{"formula": "β-NaFeO2", "observed": "formation enthalpy = -698.3 kJ/mol (orthorhombic, 298 K)", "xc": "r2SCAN+U+rVV10", "E_form [eV atom⁻¹]": -1.8}
{"formula": "ZnNb2S4", "sg": "Pmc21, #26", "xc": "hybrid DFT (HSE06)", "computed VBM–CBM gap [eV]": 0.2}
{"formula": "Zr2FeCo2NiSi4", "sg": "P-4m2, #115", "xc": "DFT (r2SCAN)", "rigidity modulus [GPa]": 105.8, "elastic modulus [GPa]": 266}
{"formula": "B3 BeS", "case": "at a pressure of 6 GPa", "xc": "r2SCAN+D3(BJ)", "hole conductivity effective mass (directional harmonic mean) [m_0]": 0.453}
{"formula": "Rb2TlGaTe4", "sg": "C2/c, #15", "xc": "DFT (r2SCAN)", "E_form [eV atom⁻¹]": -0.8}
{"formula": "IrPSe", "sg": "R3, #146", "xc": "hybrid DFT (HSE06)", "computed VBM–CBM gap [eV]": 2.2}
{"formula": "AgCuAl2", "sg": "P3m1, #156", "xc": "WC", "average v_F [10⁵ m/s]": 8.562}
{"formula": "YGa3S6", "sg": "R3, #146", "xc": "hybrid DFT (HSE06)", "computed lowest direct bandgap [eV]": 3.40}
{"formula": "NbVO4", "sg": "P212121", "xc": "HSE06+D3", "maximum on-site magnetic moment [Bohr magnetons]": 1.51, "volume magnetization μ_0M [T]": 0.35, "energy of the lowest non-ferromagnetic order relative to the ferromagnetic state [meV per magnetic atom]": 6}
{"formula": "TaW", "sg": "P4/nmm, #129", "case": "m/n superlattice, m = 2, n = 2", "xc": "DFT (r2SCAN)", "out-of-plane (c-axis) ρλ product [10⁻¹⁶ Ω m²]": 7.970}
{"formula": "Cs2NaSbF6", "sg": "Fm-3m", "xc": "DFT (r2SCAN)", "electronic contribution to the dielectric constant": 2.47, "wavenumber of the lowest optical phonon at the Γ point [1/cm]": 69, "wavenumber of the highest vibrational mode at the Brillouin zone center with TO–LO splitting [1/cm]": 443, "average frequency of the IR-active modes [1/cm]": 125}
{"formula": "Tl2Cr2O7", "sg": "C2/c, #15", "observed": "Tl2Cr2O7 (P-1): density = 5.5 g/cm³", "xc": "r2SCAN+rVV10", "theoretical density [g/cm3]": 5.87, "signed distance to the hull of all other phases (positive above) [meV atom⁻¹]": -3, "cohesive energy (E_coh) [eV atom⁻¹]": 4.57}
{"formula": "O2-LiCoO2", "sg": "P63mc", "case": "-2.25% biaxial strain in the (0001) plane, other dimensions held", "xc": "DFT-PBEsol", "remark": "doubtful", "ε(0)": 14}
{"formula": "BaPtAs", "sg": "P63/mmc, #194", "xc": "DFT (r2SCAN)", "volume [A^3/atom]": 26}
{"formula": "(SCl3)(BF4)", "sg": "P-1, #2", "xc": "r2SCAN+D4", "E_form [eV atom⁻¹]": -1.8}
{"formula": "RbYO2", "sg": "P63/mmc, #194", "xc": "a calculation of effective masses (r2SCAN on HSE06's structure, without spin-orbit coupling)", "abs(E_v↑ − E_v↓) [eV]": 0.00}
{"formula": "BaSrVO4", "sg": "Cc, #9", "xc": "r2SCAN+U", "remark": "the magnetic order is undecided", "maximum on-site magnetic moment [Bohr magnetons]": 0.70, "volume magnetization μ_0M [T]": 0.00, "energy of the lowest non-ferromagnetic order relative to the ferromagnetic state [meV per magnetic atom]": 0.0}
{"formula": "LuCuSi", "sg": "P-6m2, #187", "xc": "DFT (r2SCAN)", "bulk modulus [GPa]": 91}
{"formula": "BaMg2P2", "sg": "P-3m1, #164", "observed": "a = 4.367 Å (powder, Guinier X-ray diffraction)", "xc": "DFT-PBEsol", "theoretical density [g/cm3]": 3.361, "mean nearest-neighbour distance [Å]": 2.745, "lattice constant a [Å]": 4.342, "unit cell dimension c [Å]": 7.501, "mean P-site bond distance (CN = 4) [Å]": 2.624}
{"formula": "ZnTe", "sg": "F-43m", "case": "(110) surface, 6.6 Å film", "observed": "ZnTe (F-43m): surface electron affinity = 3.53 eV", "xc": "HSE06@PBE", "surface EA [eV]": 3.4}
{"formula": "CoFeO3", "sg": "Pna21", "xc": "DFT (r2SCAN)", "theoretical density [g/cm3]": 5.42, "signed distance to the hull of all other phases (positive above) [meV atom⁻¹]": 106, "cohesive energy (E_coh) [eV atom⁻¹]": 4.98}
{"formula": "delafossite InCuO2", "sg": "R-3m", "xc": "r2SCAN+D3(BJ)", "electron effective mass m* [m_0]": 0.50}
{"formula": "CrMo2Cl9", "sg": "P1, #1", "xc": "DFT (r2SCAN)", "E_form [eV atom⁻¹]": -1.3}
{"formula": "HfSiO4", "sg": "I41/amd, #141", "observed": "volume = 10.73 Å³/atom (diffraction)", "xc": "PET-OMat-S+D3(BJ) (machine-learned potential)", "volume [A^3/atom]": 11}
{"formula": "antiperovskite Sr3SnO", "xc": "DFT-PBEsol", "isotropic shear modulus μ (Hill approximation) [GPa]": 39.19, "aggregate Young's modulus Y (VRH) [GPa]": 92.75, "c11 [GPa]": 97.70, "c12 [GPa]": 24.36, "c44 [GPa]": 40.97, "maximum phonon frequency at Γ (simulation cell) [1/cm]": 326.2}
{"formula": "HeMnF3", "sg": "I4/mcm, #140", "xc": "r2SCAN+U", "E_form [eV atom⁻¹]": -2.2}
{"formula": "ω-Hf", "xc": "DFT-PBEsol", "remark": "doubtful", "c-axis unscreened plasma energy [eV]": 3.791, "out-of-plane (c-axis) ρλ product [10⁻¹⁶ Ω m²]": 15.91}
{"formula": "Cd2ZnGe3O9", "sg": "P-3, #147", "xc": "r2SCAN, averaged at 300 K", "average effective mass of holes [m_0]": 4.99}
{"formula": "Ca3MgF8", "sg": "Pm-3m, #221", "xc": "DFT-PBEsol", "computed VBM–CBM gap [eV]": 6.2}
{"formula": "ZnAl3HfN5", "sg": "R3m", "xc": "an independent-particle absorption spectrum (r2SCAN+rVV10, shifted to HSE06's gap)", "electronic contribution to the relative permittivity at the independent-particle level": 5.78, "long-wavelength birefringence in the independent-particle approximation": 0.031, "static refractive index in the independent-particle approximation": 2.40, "computed absorption onset relative to the band gap [eV]": 0.00}
{"formula": "CsMn2F6", "sg": "Imma, #74", "xc": "PBE+U", "computed lowest direct bandgap [eV]": 0.67}
{"formula": "Na2Al2Si3O10·2H2O", "sg": "Fdd2", "xc": "DFT (r2SCAN)", "hydrostatic piezoelectric strain constant [pC/N]": 0.2, "lowest eigenvalue of the piezoelectric strain tensor d_3jk (field along polar axis 3) [pC/N]": -3.0, "largest shear piezoelectric strain constant [pC/N]": 9.3, "maximum thickness-shear electromechanical coupling coefficient k² [%]": 6.0}